Computed values

crystal	space group	measured	functional	bulk modulus B [GPa]
monoclinic Ba8IrPt2	C2/m, monoclinic	-	r²SCAN	17
swedenborgite BaCaFe4O7	Pna21, orthorhombic	-	r²SCAN+U	99
ThP2O7	Pa-3	-	r²SCAN	114
braunite (Mn7SiO12)	-	-	r²SCAN+U	183
Pt2SnS6	P-31m	-	r²SCAN+rVV10	40
triclinic V4Si4O13	P-1, triclinic	-	r²SCAN+U	126
Mn3GaN	Pm-3m	-	r²SCAN	109
triclinic BaMo4O8	P-1, triclinic	-	r²SCAN	108
tetragonal Y2CoPd	P4/mmm, tetragonal	-	r²SCAN	86
trigonal Sr3ScSn2O9	P-3m1, trigonal	-	r²SCAN	153
trigonal K2PdC2	P-3m1, trigonal	-	r²SCAN	38
cubic strontium pyrotantalate	Fd-3m, cubic	-	r²SCAN	168
tetragonal Mn2CoRh5Al8	I4/mmm, tetragonal	-	MACE-MPA-0 (machine-learned potential)	150
HfNiAu	Pnma	-	r²SCAN	175
monoclinic Ba3Zn2Sb4	C2/m, monoclinic	-	r²SCAN+rVV10	38
hexagonal Ti2GeN	P63/mmc, hexagonal	-	r²SCAN	180
BaGa12O19	P63mc	-	r²SCAN	186
tetragonal CaMn4Ga8	I4/mmm, tetragonal	-	r²SCAN	69
tetragonal Hf3Cu4	I4/mmm, tetragonal	-	r²SCAN	140
rhombohedral Al9Ni4Pt2	R3, rhombohedral	-	PBEsol	149
tetragonal ordered Mn3Ge0.5Si0.5	P4/mmm, tetragonal	-	r²SCAN	139
tetragonal MgCdZn2Te4	P-42m, tetragonal	-	PET-MAD-S 1.6+D3(BJ) (machine-learned potential)	44
tetragonal CaPtCuSi2	I-4m2, tetragonal	-	r²SCAN	118
tetragonal Zr3AuZn2	P4/mmm, tetragonal	-	r²SCAN	122
ordoñezite (zinc antimonate)	-	-	r²SCAN	197
triclinic K2Gd3YCl8	P-1, triclinic	-	r²SCAN	31
monoclinic InGaSn3	P21/m, monoclinic	-	r²SCAN	40
orthorhombic Ti2Te	Pnma, orthorhombic	-	r²SCAN	109
orthorhombic zinc diphosphide	Pna21, orthorhombic	ZnP2 (P43212): bulk modulus 62.91 GPa (listed as experimental)	r²SCAN	77
orthorhombic AgCrTiS4	I212121, orthorhombic	-	r²SCAN	85
monoclinic Y2ZnO4	C2/m, monoclinic	-	r²SCAN	130
hausmannite (trimanganese tetraoxide)	-	bulk modulus 134 GPa (tetragonal spinel, powder, high-pressure XRD)	AM05, Reuss's bound, as under hydrostatic pressure	120